Crystal	Space group	Case	Theory	Remark	Result	expt.
D023 Al3Zr	I4/mmm	(1 0 0) slab, film 10.0 angstroms in thickness	EAM (force field)	-	surface energy per unit area 1.03 J m⁻²	-
zinc-blende GaSb	F-43m	(001) biaxial strain, ε = -2%	PBE	-	lowest Γ-point phonon frequency excluding acoustic modes (imaginary reported as negative) 217.9 cm⁻¹	-
anti-CdCl2-type Cs2O	R-3m	at 3 GPa	LDA	-	hole eff. mass (directional harmonic avg.) 1.058 m_0	-
Ti2MgCaO6	P2_1/m	-	r²SCAN	-	high-frequency relative permittivity 5.64; min. optical phonon freq. -147 cm⁻¹; highest Γ-point phonon frequency including LO–TO splitting 837 cm⁻¹	-
Mg2TiO4	I4/mmm	-	r²SCAN	-	mass per unit volume 3.77 g/cm^3; signed distance to the hull of all other phases (positive above) 106 meV per atom	Mg2TiO4 (Fd-3m): density = 3.52 g/cm³ (293 K)
CoRbO2	Pnma	-	r2SCAN+U	-	formation energy per atom -1.38 eV per atom	-
LiAl2B2	P3m1	-	PBE	-	computed band-gap energy 0.00 eV	-
LuCsO2	P6_3/mmc	-	r²SCAN	-	mass per unit volume 8.00 g/cm^3; signed distance to the hull of all other phases (positive above) 5 meV per atom; energy of cohesion 5.54 eV per atom	LuCsO2 (phase not stated): density = 7.8 g/cm³
MgMnO3	R-3	-	HSE06	-	maximum atomic magnetic moment μ_max 2.60 Bohr magnetons; μ_0M_s 0.00 T; energy by which FM order is favored over the best competing order -2 meV per magnetic atom	ordered moment = 2.527 μB (for Mn, 3 K, powder neutron diffraction)
InNaO2	R-3m	-0.75% uniaxial strain parallel to [0001]	PBEsol	-	a-axis length 3.243 Å; cell parameter along the c axis 16.27 Å; mass per unit volume 5.709 g/cm^3; mean nearest-neighbor separation 2.260 Å; shortest In–X distance (X in the first shell) 2.203 Å; maximum distance from In to its first-shell neighbors 2.203 Å	unstrained InNaO2 (CsCl2I type, R-3m): a = 3.235, c = 16.35 Å
CsCl-type PbLi	-	-	PET-OMAD-S (machine-learned potential)	without LO-TO splitting	highest-frequency Γ mode without LO–TO splitting 249 cm⁻¹	-
ScRuSi	Pnma	-	r²SCAN	-	incompressibility 162 GPa	-